Computed values

Q: What does r2SCAN+rVV10 give for beta-HgS (space group F-43m)?
A: The energy above hull (E_hull) is 42 meV atom⁻¹, the E_coh is 2.11 eV atom⁻¹, the electronic DOS g(EF) is 0.004 per eV per atom, the band-structure Sommerfeld coefficient γ_band is 0.018 mJ/(mol K²), the density ρ is 7.54 g/cm³ and the ΔEf with SOC is -0.211 eV atom⁻¹.
Experimentally, HgS (F-43m) has a cohesive energy of 95 kcal/mol (four-coordinate structure), a density of 7.7 g/cm³ (metacinnabar (α', cubic)) and a formation enthalpy of -53.6 kJ/mol, or -0.278 eV/atom (black, cubic).

Q: What does PBEsol+DMFT give for NiCuP2 (space group P-3m1, #164)?
A: The Sommerfeld parameter γ is 3.312 mJ/(mol K²).

Task: estimate the DFT-r2SCAN result for PdTa4S8 (space group P63/mmc).
Answer: energy above hull (E_hull) 0.0 meV atom⁻¹, E_coh 5.72 eV atom⁻¹, electronic DOS g(EF) 0.46 per eV per atom, band-structure Sommerfeld coefficient γ_band 14.0 mJ/(mol K²), density ρ 7.49 g/cm³ and ΔEf with SOC -1.129 eV atom⁻¹

Q: What does r2SCAN+U give for Ce2O3 (space group P-3m1)?
A: The constant-volume heat capacity at 50 K is 24.5 J/(mol K), the constant-volume heat capacity at 100 K is 56.5 J/(mol K), the constant-volume heat capacity at 200 K is 93.0 J/(mol K), the constant-volume heat capacity at 298 K is 107.5 J/(mol K), the constant-volume heat capacity at 600 K is 120.0 J/(mol K) and the constant-volume heat capacity at 1000 K is 123.0 J/(mol K).
When it is measured, the heat capacity is 115 J/(mol K) (298 K).

Q: What does r2SCAN+rVV10 give for ScPu2Cl6 (space group C2/m, #12)?
A: The energy above hull (E_hull) is 100 meV atom⁻¹, the E_coh is 4.40 eV atom⁻¹, the electronic DOS g(EF) is 0.53 per eV per atom, the band-structure Sommerfeld coefficient γ_band is 11.25 mJ/(mol K²), the density ρ is 5.30 g/cm³ and the ΔEf with SOC is -2.191 eV atom⁻¹.

Q: What does r2SCAN+rVV10 give for Sr2PdAg3Sb4 (space group P-4m2)?
A: The energy above hull (E_hull) is 96 meV atom⁻¹, the E_coh is 3.43 eV atom⁻¹, the electronic DOS g(EF) is 0.33 per eV per atom, the band-structure Sommerfeld coefficient γ_band is 7.9 mJ/(mol K²), the density ρ is 7.24 g/cm³ and the ΔEf with SOC is -0.530 eV atom⁻¹.

Q: What does DFT-r2SCAN give for MnFeSb (space group F-43m)?
A: The energy above hull (E_hull) is 169 meV atom⁻¹, the E_coh is 3.47 eV atom⁻¹, the electronic DOS g(EF) is 0.42 per eV per atom, the band-structure Sommerfeld coefficient γ_band is 2.97 mJ/(mol K²), the density ρ is 7.11 g/cm³ and the ΔEf with SOC is 0.015 eV atom⁻¹.

Task: estimate the DFT-r2SCAN result for HoMgIn (space group P-62m, #189).
Answer: energy above hull (E_hull) 0.0 meV atom⁻¹, electronic DOS g(EF) 0.13 per eV per atom, band-structure Sommerfeld coefficient γ_band 0.90 mJ/(mol K²) and density ρ 6.75 g/cm³

Q: What does r2SCAN+U+rVV10 give for Ag2PbMnBr8 (space group P2/m, #10)?
A: The energy above hull (E_hull) is 48 meV atom⁻¹, the electronic DOS g(EF) is 0.58 per eV per atom, the band-structure Sommerfeld coefficient γ_band is 16.4 mJ/(mol K²), the density ρ is 5.42 g/cm³ and the ΔEf with SOC is -0.663 eV atom⁻¹.

Task: estimate the PBEsol+DMFT result for Hf3TiO2 (space group C2/m, #12).
Answer: Sommerfeld parameter γ 5.070 mJ/(mol K²)

Q: What does DFT-r2SCAN give for SrRuPdSn2 (space group P4/nmm, #129)?
A: The energy above hull (E_hull) is 71 meV atom⁻¹, the E_coh is 4.24 eV atom⁻¹, the electronic DOS g(EF) is 0.54 per eV per atom, the band-structure Sommerfeld coefficient γ_band is 6.30 mJ/(mol K²), the density ρ is 7.73 g/cm³ and the ΔEf with SOC is -0.500 eV atom⁻¹.

Task: estimate the harmonic phonons in HSE06 (as a correction to r2SCAN's) result for α-Al2O3.
Answer: S_vib (298 K, HSE06) 51.0 J/(mol K), CV (298 K, harmonic, HSE06) 78.5 J/(mol K), HSE06 ratio of the top to the bottom of the first phonon gap (1 if gapless) 1, highest Γ-point phonon frequency without LO-TO splitting (HSE06) 761 cm⁻¹, frequency of the most unstable phonon mode in HSE06 (negative, or 0 if all modes are stable) 0 cm⁻¹ and wavenumber of the lowest-lying q = 0 optical phonon at the HSE06 level (negative for an unstable mode) 306 cm⁻¹
Measurements on it find a standard entropy of 51 J/(mol K) (hexagonal, 298.15 K), a heat capacity of 77 J/(mol K) (α (sapphire), single crystal) and a highest zone-centre phonon of 751 cm⁻¹ (corundum, ceramic, Raman backscattering).

Task: estimate the DFT-PBEsol result for Ti2HfCN2 (space group I4/mmm).
Answer: lowest q = 0 optical phonon frequency ν_opt (minus sign if imaginary) 188.4 cm⁻¹, orientation-averaged linear thermal expansion coefficient αL(300 K) 7.474 10⁻⁶/K, heat-capacity-weighted average of the mode Grüneisen parameters at 300 K 2.022, constant-pressure heat capacity at 300 K 115.92 J/(mol K) and 298.15 K entropy 107.70 J/(mol K)

Task: estimate the DFT-r2SCAN result for NiAgAu4 (space group P4/mmm, #123).
Answer: energy above hull (E_hull) 51 meV atom⁻¹, E_coh 3.53 eV atom⁻¹, electronic DOS g(EF) 0.37 per eV per atom, band-structure Sommerfeld coefficient γ_band 5.28 mJ/(mol K²), density ρ 16.17 g/cm³ and ΔEf with SOC 0.004 eV atom⁻¹

Q: What does PBEsol+DMFT give for Ta4CoSi (space group I422, #97) (uniaxial [110] strain of -1.6%)?
A: The Sommerfeld parameter γ is 15.246 mJ/(mol K²).

Task: estimate the r2SCAN+DMFT at 600 K with a fixed double counting result for Ti3Mn (space group Fm-3m, #225) (double counting: fixed, bands: r2scan, kelvin: 600).
Answer: magnetic-ion character at the poorer band edge in DMFT, set to 0 if gapless or if a wide band determines the gap 0.00 % and electronic heat capacity coefficient by DMFT 23.56 mJ/(mol K²)

Task: estimate the r2SCAN+rVV10 result for Sc3Bi2Te (space group C2/m, #12).
Answer: E_coh 4.39 eV atom⁻¹, electronic DOS g(EF) 0.39 per eV per atom, band-structure Sommerfeld coefficient γ_band 5.52 mJ/(mol K²), density ρ 7.17 g/cm³ and ΔEf with SOC -1.003 eV atom⁻¹

Q: What does PBEsol+DMFT give for FeCuGe (space group Cmcm, #63)?
A: The Sommerfeld parameter γ is 23.031 mJ/(mol K²).

Task: estimate the DFT-r2SCAN result for Mg2Pd3Pt4 (space group C2/m).
Answer: energy above hull (E_hull) 34 meV atom⁻¹, E_coh 4.75 eV atom⁻¹, electronic DOS g(EF) 0.70 per eV per atom, band-structure Sommerfeld coefficient γ_band 14.85 mJ/(mol K²), density ρ 13.91 g/cm³ and ΔEf with SOC -0.466 eV atom⁻¹

Task: estimate the DFT-r2SCAN result for Y2Ru2Ge (space group C2/c, #15).
Answer: energy above hull (E_hull) 60 meV atom⁻¹, E_coh 5.51 eV atom⁻¹, electronic DOS g(EF) 0.21 per eV per atom, band-structure Sommerfeld coefficient γ_band 2.45 mJ/(mol K²) and density ρ 7.49 g/cm³

Task: estimate the DFT-r2SCAN result for BaRuZn3 (space group Imma, #74).
Answer: energy above hull (E_hull) 5 meV atom⁻¹, E_coh 2.74 eV atom⁻¹, electronic DOS g(EF) 0.32 per eV per atom, band-structure Sommerfeld coefficient γ_band 3.80 mJ/(mol K²) and density ρ 6.50 g/cm³

Task: estimate the DFT-r2SCAN result for NiIrVS4 (space group Imma, #74).
Answer: energy above hull (E_hull) 30 meV atom⁻¹, E_coh 4.78 eV atom⁻¹, electronic DOS g(EF) 0.53 per eV per atom, band-structure Sommerfeld coefficient γ_band 8.82 mJ/(mol K²), density ρ 6.13 g/cm³ and ΔEf with SOC -0.739 eV atom⁻¹

Q: What does DFT-r2SCAN give for ZrTaCu2Ge4 (space group P4mm, #99)?
A: The energy above hull (E_hull) is 2 meV atom⁻¹, the E_coh is 4.96 eV atom⁻¹, the electronic DOS g(EF) is 0.17 per eV per atom, the band-structure Sommerfeld coefficient γ_band is 3.28 mJ/(mol K²), the density ρ is 9.10 g/cm³ and the ΔEf with SOC is -0.341 eV atom⁻¹.

Task: estimate the DFT-r2SCAN result for La2Mg3Cu9 (space group C222, #21).
Answer: energy above hull (E_hull) 38 meV atom⁻¹, E_coh 3.56 eV atom⁻¹, electronic DOS g(EF) 0.42 per eV per atom, band-structure Sommerfeld coefficient γ_band 14.0 mJ/(mol K²) and density ρ 6.59 g/cm³